According to r²SCAN+rVV10, Na₂PuBr₆ (space group #58) has a site moments (Pu) of 4.01 μB.

At the r²SCAN+rVV10 and r²SCAN level, CaHPO4·2H2O (space group Cc) shows a strongest Raman line of 3359 cm-1, a strongest Raman line percent of area of 19, a strongest Raman line efficiency of 45 ×10⁻⁹ per cm per sr, a total Raman efficiency of 230 ×10⁻⁹ per cm per sr and a mean electronic permittivity of 2.47.

At the GGA-PBEsol level, the rock salt germanium(II) selenide (210) surface (space group #225) (remark: perhaps lowered by a distortion) shows a surface energy of 0.33 J/m2.

At the r2SCAN meta-GGA level, Ta₂NiGe (space group #2) shows a field gradient Vzz (Ni) of 3.00 ×10²¹ V/m², a field gradient's asymmetry (Ni) of 0.57, a quadrupole coupling size (Ni) of 11.8 MHz, a highest NQR line (Ni) of 6.19 MHz, a field gradient Vzz (Ge) of 9.50 ×10²¹ V/m² and a field gradient's asymmetry (Ge) of 0.31.

At the r²SCANh level, Bi₄GeSe₇ (space group #164) shows a theoretical least direct gap of 1.23 eV, a density of 7.03 g/cm³ and an energy above competing phases of 26 meV/atom.

According to r2SCAN meta-GGA, HfPd₂Pt₅ (space group #69) has a volume of 15.6 Å³/atom.

At the r2SCAN meta-GGA level, In₂Ti₂O₇ (space group #62) (treated as non-magnetic) shows an energy of formation of -2.58 eV/atom.

According to r2SCAN meta-GGA, O on N's site next to Sc on Al's site in wurtzite AlN (space group P63mc) has a transition level above valence band (+1/0) of 4.20 eV and a transition level above valence band (0/-1) of 4.71 eV.

According to r²SCAN+rVV10 with HSE06 band edges, a P6₃/mmc Ru(0001) contact on Pnnm InS(010) (remark: this method failed a lab check: a barrier's change between two metals on one substrate) has an electron barrier of 0.358 eV and a hole barrier of 1.53 eV.

At the GGA-PBEsol level, Ti₇Pb₄ (space group #166) (at the lattice parameters of Ti₇Sn₄) shows a mean distance to the nearest neighbour of 2.743 Å and a mean distance from the Pb site to its first shell of neighbours of 2.845 Å.

At the r²SCAN with spin–orbit coupling level, holes in LiSi (lithium monosilicide) (space group #88) (remark: The undoped crystal's own electrons and holes change the coefficient by 10 μV/K or more up to 10¹⁹ per cm³ at 300 K, up to 10²⁰ at 600 K and up to 10²⁰ at 900 K, and the second set's often at heavier doping and lower temperature too. Those values, of which some even have their sign reversed, hang on the gap, and on giving electrons and holes the same relaxation time. r2SCAN usually makes a gap too narrow. HSE06 gives these bands a gap of 0.23 eV) shows a highest power factor over relaxation time (with a coefficient of at least 100 microvolt per K, 300 K) of 9.0 ×10¹⁰ W/(m K² s) and a highest power factor over relaxation time (with a coefficient of at least 100 microvolt per K, 600 K) of 26 ×10¹⁰ W/(m K² s).

At the r²SCAN+U level, Cu2CdB2O6 (space group P21/c) shows a field gradient Vzz (Cd) of 7.38 ×10²¹ V/m² and a field gradient's asymmetry (Cd) of 0.62.

According to PET-MAD-S 1.6 (machine-learned potential), Ta₂W₂Mo (space group #12) has a lowest optical phonon at the zone centre (negative if imaginary) of 103.3 cm⁻¹.

At the r2SCAN meta-GGA level, Nd₂B₅ (space group #15) shows a resistivity times mean free path along worst axis of 54.8 ×10⁻¹⁶ Ω m² and a spin polarisation of current of -1 %.

At the HSE06 hybrid DFT level, wurtzite-derived Mg₂PN₃ shows a lattice constant a of 9.701 Å, a lattice constant b of 5.641 Å, a lattice constant c of 4.693 Å, a density of 3.145 g/cm³, a mean distance to the nearest neighbour of 1.774 Å and a shortest distance from N to its first shell of neighbours of 1.611 Å. Experiment gives it a = 9.705 Å (powder X-ray diffraction, on the paper's own axes).

According to r²SCAN+rVV10, Ca₂PdIn (space group #160) has a permittivity at 633 nm (ε1) of -4.5 and a permittivity at 633 nm (ε2) of 8.2.

At the r²SCAN+rVV10 level, TeSe₂ (space group #166) shows a field gradient Vzz (Te) of 1.81 ×10²¹ V/m², a field gradient's asymmetry (Te) of 0.00, a field gradient Vzz (Se) of 2.04 ×10²¹ V/m² and a field gradient's asymmetry (Se) of 0.00.

At the GGA-PBEsol level, ScLiZnAl (space group F-43m) (remark: without LO-TO splitting) shows a top optical phonon of 407 cm-1.

At the r2SCAN meta-GGA level, MgIr₄Ga₃ (space group #123) shows a shear modulus of 110 GPa, a Young's modulus of 284 GPa, a Poisson ratio of 0.29, a density of 15 g/cm³, a hydrostatic bulk modulus of 227 GPa and a universal anisotropy index of 0.01.

At the r²SCAN with HSE06 band edges level, the silicon self-interstitial in reidite (zirconium(IV) silicate) (remark: further charges may be stable) shows a zero phonon line (hole capture at charge +2) of 3.96 eV, a relaxation energy (hole capture at charge +2) of 1.46 eV, a mean phonon energy (hole capture at charge +2) of 70 meV, a lower bound on the Huang Rhys factor (hole capture at charge +2) of 21.0, a classical barrier to nonradiative capture (hole capture at charge +2) of 1.06 eV and an emission peak if radiative (hole capture at charge +2) of 2.49 eV.

At the HSE06 with spin–orbit coupling level, holes in BiCuOSe (bismuth copper selenium oxide) (space group #129) shows a Seebeck coefficient at 300 K (doping 1e+18 per cm³) of 652 μV/K, a Seebeck coefficient at 300 K (doping 1e+19 per cm³) of 454 μV/K, a Seebeck coefficient at 300 K (doping 1e+20 per cm³) of 264 μV/K and a Seebeck coefficient at 300 K (doping 1e+21 per cm³) of 104 μV/K.

According to r2SCAN meta-GGA, W₃BC (space group #63) has a unscreened plasma energy of free electrons of 4.98 eV, a least unscreened plasma energy over polarisations of 4.14 eV, a plasmonic quality −ε1/ε2 at 633 nm of 0.07, a sunlight absorbed by an opaque piece of 37 %, a daylight through a 10 nm film of 18 % and a width of hyperbolic range of 0.00 eV.

At the r2SCAN meta-GGA level, ZnGeP2 (space group P-4m2) (at 600 K) shows a lattice thermal conductivity (a) of 24 W/(m K), a lattice thermal conductivity (b) of 24 W/(m K) and a lattice thermal conductivity (c) of 20 W/(m K).

According to r2SCAN meta-GGA, Au₂HfIn (space group #123) has a mean Bader basin volume (Au) of 23.1 Å³, a mean Bader basin volume (Hf) of 13.9 Å³ and a mean Bader basin volume (In) of 18.3 Å³.

According to PET-OMat-S (machine-learned potential), TiIrPtAu (space group #47) has a lowest optical phonon at the zone centre (negative if imaginary) of 90.57 cm⁻¹.

According to r2SCAN meta-GGA, TiPt₆Al (space group #123) has an absorption of a small sphere in water (400 to 700 nm) of 7.8 μm²/μm³ and an absorption of a small sphere in water (700 to 1350 nm) of 2.7 μm²/μm³.

According to r²SCAN with HSE06's shift, melt-quenched amorphous Sn₀.₇₆In₀.₂₄O₁.₈₈ (remark: a learned potential made the glass) has a theoretical Tauc gap of 2.071 eV and a refractive index at 633 nm of 2.131.

At the r²SCAN+rVV10 level, the C2/m NiPS₃(001)/I4₁/amd TbPO₄(110) interface shows a work of separation of 0.344 J/m², a shortest distance across of 2.94 Å and an interface dipole of -0.152 eV.

According to r2SCAN meta-GGA, La2BiO2 (space group I4/mmm) has a theoretical band gap with spin-orbit coupling of 0.00 eV.

According to r2SCAN meta-GGA, CuPt-type InGaP₂ (remark: signs depend on the cell's orientation) has a piezoelectric strain coefficient (d15) of 0.3 pC/N, a piezoelectric strain coefficient (d22) of 1.0 pC/N, a piezoelectric strain coefficient (d31) of 0.3 pC/N and a piezoelectric strain coefficient (d33) of -0.7 pC/N.

At the HSE06 hybrid DFT level, InGa₂Al₂P₅ (space group #44) shows a theoretical band gap of 2.14 eV.

At the r²SCAN+rVV10 level, amorphous B58H33Si9 at 1.526 g/cm³ (remark: a learned potential made the glass; this method failed its lab check; its conductivities tend to be low) shows a Allen-Feldman thermal conductivity (100 K) of 0.206 W/(m K), a Allen-Feldman thermal conductivity (150 K) of 0.278 W/(m K), a Allen-Feldman thermal conductivity (200 K) of 0.331 W/(m K), a Allen-Feldman thermal conductivity (250 K) of 0.372 W/(m K), a Allen-Feldman thermal conductivity (400 K) of 0.448 W/(m K) and a Allen-Feldman thermal conductivity (500 K) of 0.475 W/(m K).